Simulation summary

Calculations on Fe2Ti3Nb(PO4)6 in P1 with HSE06 yield a largest unsigned sphere-projected magnetic moment among iron sites of 3.52 Bohr magnetons, a largest unsigned sphere-projected magnetic moment among titanium sites of 0.69 Bohr magnetons and a largest unsigned sphere-projected magnetic moment among niobium sites of 0.41 Bohr magnetons.
With r2SCAN, we obtain for BaTiSe3 in I4/mcm, tetragonal (lattice fixed to that of BaZrSe3) a calculated energy gap of 0.22 eV. Measurements on unstrained BaTiSe3 (P31c) find a band gap of 0.2 eV (lowest absorption edge in polarised infrared transmission).
With LAK, we obtain for Al4P3N in P-43m, cubic a harmonic mean of the directional hole effective masses of 0.447 m_0 and an excess enthalpy over a mechanical mixture of F-43m AlP and F-43m AlN of 207.2 meV/atom.
With r2SCAN, we obtain for Cs2CdF5 in P4/mmm, tetragonal a visible transmittance T_vis at a film thickness of 10 nm of 78 %, an energy width ΔE of the hyperbolic window of 0.30 eV and an average imaginary part of the interband relative permittivity (800–2500 nm) of 0.50.
Calculations on the MoSi2–GaN(0001) interface with r2SCAN yield an interfacial energy γ of 1.93 J m-2.
Calculations on CuAuSe2S2 in P21/m with r2SCAN yield a m_e* (DOS) of 0.73 m_0, an effective conduction band density of states (300 K) of 1.6e+19 cm^-3, an energy separation to the next conduction band of 0.79 eV, an effective mass of a hole (m*_h) of 0.70 m_0, a valence band DOS mass of 1.0 m_0 and a VB effective density of states at 300 K of 2.6e+19 cm^-3.
With r²SCAN+D3(BJ), we obtain for ZrSnPt3Se10 in P3m1, trigonal (under an applied pressure of 6 GPa) a softest optical mode frequency at q = 0 (negative if unstable) of 27.83 cm⁻¹.
With PBEsol, we obtain for Ba2Zn4Bi3P in C222, orthorhombic (+3% biaxial strain in (001), no Poisson relaxation) a softest optical mode frequency at q = 0 (negative if unstable) of 33.67 cm⁻¹.